## P2O2Se (space group I4/mmm, no. 139)
SevenNet-0 (machine-learned potential) results
remark: without LO-TO splitting
top optical phonon: 465 cm-1

## Al3Ga3P4As2 (space group P3m1, no. 156)
PET-OMAD-S (machine-learned potential) results
remark: without LO-TO splitting
top optical phonon: 446 cm-1

## V2Ni2GeSi (space group P4mm, no. 99)
PBEsol results
remark: without LO-TO splitting
top optical phonon: 441 cm-1

## half-Heusler MgNiSb
r2SCAN results
remark: without LO-TO splitting
top optical phonon: 255 cm-1

## LuCr2Ga2 (space group I4/mmm, no. 139)
MACE-MPA-0 (machine-learned potential) results
remark: without LO-TO splitting
top optical phonon: 233 cm-1

## Sn6STe5 (space group P-3m1), -4.5% biaxial strain in the (10-10) plane, other dimensions held
r2SCAN results
remark: without LO-TO splitting
top optical phonon: 208 cm-1

## 4H-Ag (space group P63/mmc), -2.4% uniaxial strain along [11-20]
EAM (force field) results
remark: without LO-TO splitting
top optical phonon: 171 cm-1

## Pt2Cu7 (space group Immm)
PBEsol results
remark: without LO-TO splitting
top optical phonon: 242 cm-1

## YMnOTe2 (space group C2/m, no. 12)
PET-OMat-S (machine-learned potential) results
remark: without LO-TO splitting
top optical phonon: 428 cm-1

## CrIrAl2 (space group Fm-3m)
r2SCAN results
remark: without LO-TO splitting
top optical phonon: 338 cm-1

## Ba2AuAs (space group R-3m, no. 166)
BEEF-vdW results
remark: without LO-TO splitting
top optical phonon: 125 cm-1

## CaAgBi (space group P6_3mc, no. 186)
r²SCAN+rVV10 results
remark: without LO-TO splitting
top optical phonon: 208 cm-1

## AlCrF6 (space group R-3, no. 148)
r²SCAN+U results
remark: without LO-TO splitting
top optical phonon: 675 cm-1

## Sn3Si7 (space group I-4m2, no. 119), (001) biaxial strain, ε∥ = -1.5%, ε⊥ = 0
PBEsol results
remark: without LO-TO splitting
top optical phonon: 479 cm-1

## rock-salt EuSe (space group Fm-3m)
HSEsol results
remark: without LO-TO splitting
top optical phonon: 127 cm-1
measured: zone-centre TO phonon 127.8 cm⁻¹ (cubic, 300 K, IR measurement)

## NbRuRhCu (space group Pmmm, no. 47), lattice fixed to that of NbRuNiCu
r2SCAN results
remark: without LO-TO splitting
top optical phonon: 266 cm-1

## ZrAl2 (space group P6/mmm, no. 191), uniaxial strain ε = -1.5% along [1-100]
HSEsol results
remark: without LO-TO splitting
top optical phonon: 434 cm-1

## H3BOF4 (space group P-1, no. 2), 4.5 GPa
rVV10 results
remark: without LO-TO splitting
top optical phonon: 3160 cm-1

## Li2FeBr4 (space group Cmmm, no. 65)
r²SCAN+U results
remark: without LO-TO splitting
top optical phonon: 311 cm-1

## La2O2(SeO3) (space group Pc, no. 7)
r2SCAN results
remark: without LO-TO splitting
top optical phonon: 820 cm-1

## CuMg3Sn2S8 (space group Imm2, no. 44)
r2SCAN results
remark: without LO-TO splitting
top optical phonon: 403 cm-1

## 2H-CuAlO2 (space group P6_3/mmc, no. 194)
PBEsol results
remark: without LO-TO splitting
top optical phonon: 836 cm-1
measured: CuAlO2 (rhombohedral delafossite, R-3m): highest zone-centre phonon 767.2 cm⁻¹ (Raman spectroscopy)

## L12 Pt3Sn (space group Pm-3m), +1% biaxial strain in the (111) plane, other dimensions held
MACE-MPA-0 (machine-learned potential) results
remark: without LO-TO splitting
top optical phonon: 150 cm-1

## AuCoSe2 (space group P63/mmc), on the lattice of AuCoS2
PBEsol results
remark: without LO-TO splitting
top optical phonon: 396 cm-1